Computed values

At the LDA level, MgCdS2 in P3m1 (constrained to the MgZnS2 lattice) shows a lowest q = 0 optical phonon frequency ν_opt (minus sign if imaginary) of 11.16 cm^-1.
At the r2SCAN+rVV10 level, I4/m Hf5Te4(100) on P21/m HfSe3(001) (remark: this method failed a lab check: work of separation) shows a separation work of 0.67 J/m².
At the HSE06 level, zircon-type praseodymium orthovanadate (remark: 4f levels left out) shows a calculated bandgap of 4.53 eV. Measurements on it find a band gap of 3.06 eV (optical absorption).
According to r2SCAN, Mg2GaSi in Amm2 has a formation energy per atom of -0.12 eV/atom.
At the r2SCAN level, Rb8Au5Cl in I-4 shows a bare plasma frequency ω_pl of 1.04 eV, an rms Fermi velocity ⟨v_F²⟩^(1/2) of 1.59 ×10⁵ m/s, a λ × ρ_0 of 78.7 ×10⁻¹⁶ Ω m², a lowest plasma frequency ω_p of 0.86 eV, a plasma frequency along the direction where it is highest of 1.12 eV and a resistivity–mean free path product along the best axis of 69.8 ×10⁻¹⁶ Ω m².
At the r2SCAN+rVV10 with HSE06 band edges level, the cubic Mg2Sn(111)/cubic BaSnO3(110) interface shows an E_v(Mg2Sn) - E_v(BaSnO3) of 2.91 eV and an E_c(Mg2Sn) - E_c(BaSnO3) of 0.367 eV.
At the r2SCAN level, MoCr4Ir in F-43m (remark: The state that began with all its spins parallel has lost its moments, and lies 1.9 meV per spin above this order in r2SCAN, which is far less than parallel spins do in the model. So its spins don't follow the model, and none of these values can be relied on) shows a width of the magnon spectrum of 193 meV.
According to r2SCAN, Ti2CuAu in P4mm has an Im ε_inter at ħω = 3 eV of 15 and an Im ε_inter at ħω = 5 eV of 10.
According to r2SCAN, double perovskite Cs2KBiF6 has a G-modulus of 15.1 GPa, a modulus of elasticity of 39.4 GPa, a Poisson ratio of 0.30, a mass per unit volume of 4.73 g cm⁻³, an incompressibility K of 32.6 GPa and an elastic anisotropy index Aᵁ of 1.6.
According to r2SCAN with HSE06 band edges, an oxygen vacancy defect in SrSnO3 (strontium stannate) in Imma (on the 8g position, fractional coordinates 0.25, 0.04, 0.25) (remark: further charges may be stable; The perfect crystal gains by a distortion that a defect or a carrier set off in another calculation, so it is probably unstable at 0 K, and these numbers are for the undistorted form) has a 0–0 transition energy for hole capture starting from charge state +1 of 2.70 eV and an avg. phonon energy (h⁺ capture at q = +1) of 46 meV.
At the r2SCAN level, Hf2Ir5GaB2 in P4/mbm shows a principal component of the electric field gradient at the hafnium site of 12.2 ×10²¹ V/m², an absolute value of the nuclear quadrupole coupling constant of hafnium of 995 MHz, a highest Hf NQR frequency of 210 MHz, a principal component of the electric field gradient at the gallium site of 1.25 ×10²¹ V/m² and an EFG asymmetry parameter η at the Ga site of 0.00.
At the r2SCAN level, α-cristobalite aluminum phosphate shows a maximum electro-optic figure of merit n³r of 1.05 pm/V and a maximum n³r/ε with ε along the applied field of 0.27 pm/V.
According to r2SCAN, MgRh4Sn3 in I4/mmm has a formation energy per atom of -0.48 eV/atom.
At the LC-ωPBE level, rock-salt PbSe in Fm-3m (+6.75% shear strain between [110] and [001]) shows a calculated E_g^dir of 4.183 eV. As measured, unstrained PbSe (rocksalt, Fm-3m) has a smallest direct gap of 0.29 eV (300 K).
According to HSE06, the (101) surface of orthorhombic Sr2Si in Pnma (ending in Sr over Si, from the bulk band edges) has a CBM depth below vacuum of 1.98 eV.
According to r2SCAN, Sr2GaIrO6 in P21/c has a stiffness coefficient c44 of 54.5 GPa, a stiffness coefficient c55 of 79.0 GPa, a stiffness coefficient c66 of 20.1 GPa, a stiffness coefficient c15 of -6.3 GPa, a stiffness coefficient c25 of -6.0 GPa and a stiffness coefficient c35 of 8.2 GPa.
At the r2SCAN + spin-orbit coupling level, VFeCoRh in I-4m2 shows a μ₀M_spin of 0.77 T.
At the r2SCAN+rVV10 level, the fcc Al(111)/scheelite-type CaZnF4(112) interface shows a minimum interfacial distance of 1.82 Å and an interface dipole of 0.335 eV.
At the r2SCAN+rVV10 with HSE06 band edges level, Br on Se's site in LaSe2 in P21/c (site 4e at 0.13 0.74 0.13, in the growth that favours it most) (remark: further charges may be stable) shows an E_f(q = +1, E_F = E_VBM) of 0.29 eV and an E_f(q = 0, E_F = E_VBM) of 0.96 eV.
At the r2SCAN level, the (11-1) Fe6Ga5 surface in C2/m (top layer a half layer of Ga, then Fe, Ga, Fe, Ga, Fe, 2 Ga and Fe) shows a work function Φ of 4.15 eV.
According to HISS, TaPt2Se2S3Te in Cm (remark: doubtful: it includes the strain energy of another functional's geometry) has a ΔH_mix relative to TaPt2Se5Te (Cm) and TaPt2S5Te (Cm) of -32.98 meV atom⁻¹.
At the PBEsol level, Sr substituting for Mo in beta-MoGe2 in I4/mmm (1 in 9) shows an energy of substitution of 3.00 eV.
At the r2SCAN level, InGaWO6 in P-31c shows an incompressibility of 182 GPa.
According to r2SCAN+rVV10, BaCuPS4 in I-4 has a distance between the nearest phosphorus and sulfur atoms of 2.07 Å, a distance between the nearest copper and sulfur atoms of 2.27 Å and a distance between the nearest barium and sulfur atoms of 3.11 Å.